Computed values

Sb8Te9 (space group R-3m)
functional: r²SCAN+rVV10
bulk modulus: 33 GPa

ZnHgSe2 (space group Cm)
functional: SOGGA11
min. optical phonon freq. at Γ (imag. as negative): 27.24 1/cm

Ra3Fe3TaSi2O14 (space group P321)
functional: r²SCAN+U
ΔEf: -2.77 eV/atom

BeGeN2 (space group Pmc21)
functional: DFT-HSE06
calculated energy gap: 4.86 eV
experiment: band gap = 4.9 eV (powder, diffuse reflectance)

Ga3InPt4Sr2 (space group P-4m2)
functional: DFT-r2SCAN
electronic density of states at the Fermi level N(EF): 0.44 per eV per atom

AuNb6V (space group Cmmm)
functional: DFT-r2SCAN
electronic density of states at the Fermi level N(EF): 0.90 per eV per atom

Li2Sn(OH)6·2H2O (space group P21/c), holes in the valence band
functional: r²SCAN + SOC
remark: The holes are so heavy that they may hop rather than move in bands, which the calculation assumes
peak τ-scaled power factor σS²/τ at room temperature: 6.7 ×10¹⁰ W/(m K² s)
peak τ-scaled power factor σS²/τ at 600 K: 7.1 ×10¹⁰ W/(m K² s)
peak τ-scaled power factor σS²/τ at 900 K: 7.8 ×10¹⁰ W/(m K² s)

niobium pentoxide (Nb2O5) (space group C2/m), under uniaxial strain of +3% in the [001] direction, other dimensions fixed
functional: DFT-r2SCAN
min. optical phonon freq. at Γ (imag. as negative): 101.2 1/cm
direction-averaged optical dielectric constant: 3.914
static refractive index n(0) averaged over directions: 1.978
experiment: unstrained Nb2O5 (B, C2/c): refractive index = 2.64 (at 632.8 nm)

Al4GaInPd4 (space group C2/m), under 9 GPa
functional: DFT-HSE06
mean atomic volume: 15.8 Å^3/atom

Pd12Bi3Sb (space group P4/mmm)
functional: DFT-r2SCAN
small-sphere absorption in water over the 400–700 nm range: 13 μm²/μm³
small-sphere absorption in water over the 700–1350 nm range: 4.1 μm²/μm³

Heusler Ni2HfAl (space group Fm-3m), (111) surface, ending in half a plane of Al over Ni
functional: DFT-r2SCAN
surface energy per unit area: 2.25 J/m²

rock-salt HfN (space group Fm-3m)
functional: DFT-r2SCAN
ΔEf: -1.88 eV/atom
experiment: formation enthalpy = -369.3 kJ/mol (298 K)

S7Sc5 (space group C2/m)
functional: DFT-r2SCAN
hyperbolic window width ΔE: 0.41 eV
C*: 11
CIE L*: 56
CIE a*: 0.00
color coordinate b*: -11
plasma energy (minimum over polarisation directions): 0.87 eV

Mn5Nb4Zr (space group P4/mmm)
functional: DFT-r2SCAN
colour parameter L*: 80
CIELAB a*: 1
CIELAB b*: -1
C*ab: 1

PdSeTe (space group P21/c), ε_[010] = +0.8%, uniaxial
functional: r²SCAN+rVV10
longest Se–neighbour distance in the first coordination sphere: 2.908 Å
mean lateral strain ε_lat: -0.448 %

Yb(CH3ON)2(HCO2)3 (space group C2)
functional: DFT-r2SCAN
bulk modulus: 40 GPa

bismuth tungstate (Bi2WO6) (space group P42/mnm), holes in the valence band
functional: HSE06 + SOC
thermopower at 600 K for a doping level of 1e+18 cm⁻³: 570 μV K⁻¹
thermopower at 600 K for a doping level of 1e+19 cm⁻³: 374 μV K⁻¹
thermopower at 600 K for a doping level of 1e+20 cm⁻³: 199 μV K⁻¹
thermopower at 600 K for a doping level of 1e+21 cm⁻³: 109 μV K⁻¹

BiCrSbO6 (space group P42nm)
functional: r²SCAN+U
magnitude of the Cr quadrupole coupling constant: 3.68 MHz
highest pure quadrupole resonance frequency of chromium: 2.08 MHz
Vzz(Sb): -6.82 ×10²¹ V/m²
EFG asymmetry parameter η at the Sb site: 0.08
magnitude of the Sb quadrupole coupling constant: 89.6 MHz
highest pure quadrupole resonance frequency of antimony: 26.8 MHz

zinc-blende InP (space group F-43m), Si on In's site next to a vacancy of In
functional: DFT-HSE06
remark: Si_In–v_In can rearrange into a lower defect; v_In can rearrange into a lower defect
complex binding energy (> 0 is attractive) for (Si_In–v_In)⁰ from Si_In⁺ + v_In⁻: 0.53 eV
complex binding energy (> 0 is attractive) for (Si_In–v_In)⁻ from Si_In⁺ + v_In²⁻: 0.73 eV
complex binding energy (> 0 is attractive) for (Si_In–v_In)²⁻ from Si_In⁺ + v_In³⁻: 0.94 eV

Tl2TcCl2F4 (space group C2/m)
functional: DFT-r2SCAN
ΔEf: -1.92 eV/atom

Al3Np (space group Pm-3m), ε_[110] = +4.5%, uniaxial
functional: DFT-r2SCAN
remark: not the ground state
magnetization M: 0.99 μB per atom

Ca2Ga3Si (space group Cm)
functional: DFT-r2SCAN
electronic density of states at the Fermi level N(EF): 0.34 per eV per atom

C13H11CuNO4 (space group Cc)
functional: r²SCAN+rVV10 shifted to the HSE06 gap
principal refractive index at 589 nm (axis inclined 47° to c): 1.89
b-axis refractive index at 589 nm: 1.89
principal refractive index at 589 nm (35° from a): 2.10

Cu2Te3Zr (space group C2/m)
functional: r²SCAN, with a core hole
average Te 3d5/2 core-electron binding energy (CEBE) in the core-hole approach: 572.83 eV
maximum Te 3d5/2 BE difference between sites: 0.47 eV

PdPtRh (space group P3m1)
functional: DFT-r2SCAN
remark: metallic, and in good metals electrons carry most of the heat
K/μ: 2.32
longitudinal wave speed cL: 4.60 km s⁻¹
transverse sound velocity: 2.40 km s⁻¹
average speed of sound: 2.69 km s⁻¹
TD: 327 K
theoretical minimum κL: 0.87 W m-1 K-1

GeHfO8Sn2 (space group Immm), (010)-oriented surface, 10.0 Å thin film
functional: DFT-PBEsol
surface ionization energy: 6.96 eV

Ba2Br8CrRb (space group P2/m)
functional: DFT-HSE06
largest absolute integrated magnetization in any Cr atomic sphere: 2.92 μ_B

Nb4RhTa4 (space group I4/mmm)
functional: DFT-r2SCAN
single-crystal elastic constant C11: 313 GPa
single-crystal elastic constant C12: 150 GPa
single-crystal elastic constant C13: 162 GPa
single-crystal elastic constant C33: 273 GPa
single-crystal elastic constant C44: 56.6 GPa
single-crystal elastic constant C66: 65.2 GPa

AsP (space group R-3m)
functional: DFT-HSE06
calculated energy gap: 0.00 eV
experiment: P0.5As0.5 (alloy, Cmce): band gap = 0.26 eV (absorption edge from polarised infrared reflection)

orthorhombic InPO4 (011)/cubic SrO (100) junction
functional: r²SCAN+rVV10
work of separation W_sep: 0.929 J/m²
closest atomic contact across the interface: 2.09 Å
interface dipole: 1.93 eV

As3Ga4In2Sb3 (space group P31m), arsenic-site sulfur, substituted fraction x = 1/9
functional: DFT-HSE06
calculated energy separation between the highest filled and lowest empty states: 0.000 eV

Nd3FeGaS7 (space group P63)
functional: DFT-r2SCAN
frequency of the highest phonon mode: 391 1/cm
highest zone-center longitudinal optical phonon frequency: 391 1/cm
mean phonon frequency: 190 1/cm
TD derived from the average phonon frequency: 365 K
maximum phonon gap: 34 1/cm
zero-point energy: 35.4 meV/atom